DFT results

## PbFeGe3O7(OH)2·H2O (P21/m)
r2SCAN+U results
vibrational entropy (50 K): 27 J/(mol K)
vibrational entropy (100 K): 87 J/(mol K)
vibrational entropy (200 K): 215 J/(mol K)
vibrational entropy (298 K): 323 J/(mol K)
vibrational entropy (600 K): 570 J/(mol K)
vibrational entropy (1000 K): 779 J/(mol K)

## OSc2Sn (Pnma, orthorhombic)
DFT (r2SCAN) results
energy above hull: 95 meV/atom
cohesive energy: 5.48 eV/atom
states at Fermi level: 0.42 per eV per atom
unenhanced Sommerfeld coefficient: 3.96 mJ/(mol K²)
density: 4.79 g/cm³
formation energy with spin-orbit coupling: -1.943 eV/atom

## As2Pd2Sr (P4/nmm, tetragonal)
DFT (r2SCAN) results
energy above hull: 8 meV/atom
cohesive energy: 3.98 eV/atom
states at Fermi level: 0.48 per eV per atom
unenhanced Sommerfeld coefficient: 5.65 mJ/(mol K²)
density: 7.48 g/cm³
measured: As2Pd2Sr (I4/mmm): Sommerfeld coefficient = 6.45 mJ/(mol K²) (at low temperatures, from the normal-state heat capacity, on a single crystal)

## Ag4GaSc5 (P4/mmm, tetragonal)
DFT (r2SCAN) results
energy above hull: 14 meV/atom
cohesive energy: 3.80 eV/atom
states at Fermi level: 0.68 per eV per atom
unenhanced Sommerfeld coefficient: 15.9 mJ/(mol K²)
density: 6.13 g/cm³

## CrIr6Nb (P-6m2, hexagonal)
DFT (r2SCAN) results
energy above hull: 51 meV/atom
cohesive energy: 7.00 eV/atom
states at Fermi level: 0.59 per eV per atom
unenhanced Sommerfeld coefficient: 11.12 mJ/(mol K²)
density: 18.8 g/cm³
formation energy with spin-orbit coupling: -0.413 eV/atom

## NiS5Y7 (Cmcm, orthorhombic)
DFT (r2SCAN) results
energy above hull: 11 meV/atom
cohesive energy: 5.52 eV/atom
states at Fermi level: 0.47 per eV per atom
unenhanced Sommerfeld coefficient: 14.3 mJ/(mol K²)
density: 4.82 g/cm³

## C4NbSiTa2 (P3m1, trigonal)
PBEsol+DMFT results
electronic heat capacity coefficient γ: 5.976 mJ/(mol K²)

## FeHf6Zr2 (P-62m, hexagonal)
DFT (r2SCAN) results
energy above hull: 102 meV/atom
cohesive energy: 5.98 eV/atom
states at Fermi level: 1.14 per eV per atom
unenhanced Sommerfeld coefficient: 24.30 mJ/(mol K²)
density: 11.35 g/cm³
formation energy with spin-orbit coupling: 0.045 eV/atom

## alpha-MgH2 (P42/mnm)
DFT (r2SCAN) results
lowest optical phonon at the zone centre (negative if imaginary): 197.5 cm⁻¹
heat capacity at constant pressure at 300 K: 34.20 J/(mol K)
entropy at 298.15 K: 29.769 J/(mol K)
measured: heat capacity = 35.4 J/(mol K) (single crystal, 298 K), standard entropy = 30.63 J/(mol K) (298.15 K, adiabatic calorimetry)

## Fe2NbP2Zr (Pmn21, orthorhombic)
PBEsol+DMFT results
electronic heat capacity coefficient γ: 9.540 mJ/(mol K²)

## GaPt8Si2 (C2/m, monoclinic)
DFT (r2SCAN) results
energy above hull: 77 meV/atom
cohesive energy: 5.77 eV/atom
states at Fermi level: 0.37 per eV per atom
unenhanced Sommerfeld coefficient: 9.6 mJ/(mol K²)
density: 15.73 g/cm³
formation energy with spin-orbit coupling: -0.495 eV/atom

## Al5Ni2TaTi2 (P4/mbm, tetragonal)
PBEsol+DMFT results
electronic heat capacity coefficient γ: 16.84 mJ/(mol K²)

## Ba6CuNi (P-31c, trigonal)
DFT (r2SCAN) results
energy above hull: 49 meV/atom
cohesive energy: 2.56 eV/atom
states at Fermi level: 0.69 per eV per atom
unenhanced Sommerfeld coefficient: 12.96 mJ/(mol K²)
density: 3.90 g/cm³

## Ag2InAlO4 (P-3m1)
DFT (r2SCAN) results
isochoric heat capacity (50 K): 36.0 J/(mol K)
isochoric heat capacity (100 K): 72.0 J/(mol K)
isochoric heat capacity (200 K): 128.0 J/(mol K)
isochoric heat capacity (298 K): 157.6 J/(mol K)
isochoric heat capacity (600 K): 187.2 J/(mol K)
isochoric heat capacity (1000 K): 195.2 J/(mol K)

## LaN3Ni (Cmmm, orthorhombic)
DFT (r2SCAN) results
energy above hull: 36 meV/atom
cohesive energy: 5.19 eV/atom
states at Fermi level: 0.12 per eV per atom
unenhanced Sommerfeld coefficient: 1.40 mJ/(mol K²)
density: 6.08 g/cm³

## FeY3 (Pnma, orthorhombic)
DFT (r2SCAN) results
energy above hull: 132 meV/atom
cohesive energy: 4.13 eV/atom
states at Fermi level: 0.97 per eV per atom
unenhanced Sommerfeld coefficient: 9.20 mJ/(mol K²)
density: 4.90 g/cm³

## LaPtZn2Al (Imm2)
DFT (r2SCAN) results
energy above hull: 58 meV/atom
cohesive energy: 3.96 eV/atom
states at Fermi level: 0.59 per eV per atom
unenhanced Sommerfeld coefficient: 6.90 mJ/(mol K²)
density: 8.32 g/cm³
formation energy with spin-orbit coupling: -0.725 eV/atom

## SrFe2As2 (I4/mmm)
DFT (r2SCAN) results
vibrational entropy (50 K): 20.5 J/(mol K)
vibrational entropy (100 K): 62.5 J/(mol K)
vibrational entropy (200 K): 130.5 J/(mol K)
vibrational entropy (298 K): 176.0 J/(mol K)
vibrational entropy (600 K): 260.5 J/(mol K)
vibrational entropy (1000 K): 324.0 J/(mol K)

## O5PTeTl (P-1, triclinic)
DFT (r2SCAN) results
vibrational entropy (50 K): 34.4 J/(mol K)
vibrational entropy (100 K): 76.0 J/(mol K)
vibrational entropy (200 K): 143.2 J/(mol K)
vibrational entropy (298 K): 195.2 J/(mol K)
vibrational entropy (600 K): 309.6 J/(mol K)
vibrational entropy (1000 K): 404.8 J/(mol K)

## Ca5Mg3 (I4/mcm, tetragonal)
DFT (r2SCAN) results
energy above hull: 54 meV/atom
cohesive energy: 1.96 eV/atom
states at Fermi level: 0.90 per eV per atom
unenhanced Sommerfeld coefficient: 17.04 mJ/(mol K²)
density: 1.60 g/cm³

## TiPd (P4/nmm)
PBEsol+DMFT results
electronic heat capacity coefficient γ: 4.276 mJ/(mol K²)

## CPSn2Ti4 (P-3m1, trigonal), 1 + 1 superlattice
PBEsol+DMFT results
electronic heat capacity coefficient γ: 11.776 mJ/(mol K²)

## CaNi4Si4 (I4/m, tetragonal)
DFT (r2SCAN) results
energy above hull: 44 meV/atom
cohesive energy: 4.90 eV/atom
states at Fermi level: 0.16 per eV per atom
unenhanced Sommerfeld coefficient: 3.42 mJ/(mol K²)
density: 4.93 g/cm³

## Br6MoRb (C2/c, monoclinic)
r2SCAN+U+rVV10 results
isochoric heat capacity (50 K): 105.6 J/(mol K)
isochoric heat capacity (100 K): 159.2 J/(mol K)
isochoric heat capacity (200 K): 187.2 J/(mol K)
isochoric heat capacity (298 K): 193.6 J/(mol K)
isochoric heat capacity (600 K): 198.4 J/(mol K)
isochoric heat capacity (1000 K): 199.2 J/(mol K)